DFT results

- LiNiZnGe [F-43m]: r²SCAN volume 12.3 Å³/atom
- Na2LiAlF6 [I41/acd]: r2SCAN+rVV10 volume 11.5 Å³/atom; vs lab value: Na2LiAlF6 (P21/c): volume 10.63 Å³/atom (293 K, diffraction)
- PtGeF6 [R-3]: r²SCAN volume 12.7 Å³/atom
- beta-AgI [P63mc], at 2 GPa: GGA-PBE volume 34.1 Å³/atom; vs lab value: AgI (P63mc) at ambient pressure: volume 34.03 Å³/atom (diffraction)
- CsAgP2 [Pcca]: r2SCAN+rVV10 volume 28.2 Å³/atom
- NiCr2Te4 [C2/m]: GGA-PBE volume 22.7 Å³/atom
- ordered ZnS0.5Te0.5 [P3m1]: rSCAN volume 23.9 Å³/atom
- Bi2AuO2I3 [Cmme]: r2SCAN+rVV10 volume 26.1 Å³/atom
- stishovite (SiO2), -2% strain applied along the [110] axis: PBEsol+D3(BJ) volume 7.7 Å³/atom; vs lab value: unstrained SiO2 (P42/mnm): volume 7.79 Å³/atom (diffraction)
- rhombohedral GeTe, -3% strain applied along the [1-100] axis: GGA-PBEsol volume 25.9 Å³/atom; vs lab value: unstrained GeTe (Fm-3m): volume 26.81 Å³/atom (diffraction)
- ZrAl3C3 [P63/mmc]: r2SCAN+rVV10 volume 11.6 Å³/atom
- ZrWAl6 [P4/mmm]: r²SCAN volume 16.0 Å³/atom
- PbCl2-type ThS2 [Pnma]: r2SCAN+rVV10 volume 22.4 Å³/atom; vs lab value: volume 22.29 Å³/atom (diffraction)
- ZrNb2ON4 [Cmcm]: r²SCAN volume 13.5 Å³/atom
- TlCa2SbTe4 [Cmmm]: rev-vdW-DF2 volume 32.9 Å³/atom
- delafossite YCuO2 [R-3m]: r²SCAN volume 15.3 Å³/atom
- GeTa4Te4 [Ibam]: r2SCAN+rVV10 volume 26.7 Å³/atom
- PAsO4 [Pnma], biaxially strained by -1.6% in the (001) plane: PBE+D3(BJ) volume 12.8 Å³/atom; vs lab value: unstrained PAsO4 (Pnma): volume 12.71 Å³/atom (diffraction)
- ZrOSe [P4/nmm]: GGA-PBE volume 15.3 Å³/atom
- anatase TiO2, biaxially strained by +2% in the (001) plane: Buckingham (force field) volume 11.6 Å³/atom; vs lab value: unstrained TiO2 (I41/amd): volume 12.01 Å³/atom (diffraction)
- Rb6(TeO3)TeF2 [R3m]: r²SCAN volume 27.7 Å³/atom
- cubic BAs, +2.4% strain applied along the [111] axis: LDA volume 13.6 Å³/atom; vs lab value: unstrained BAs (F-43m): volume 13.63 Å³/atom (diffraction)
- UFe2P2 [I4/mmm]: r²SCAN volume 14.2 Å³/atom
- hcp Cd [P63/mmc]: GGA-PBEsol volume 21.1 Å³/atom; vs lab value: volume 21.59 Å³/atom (diffraction)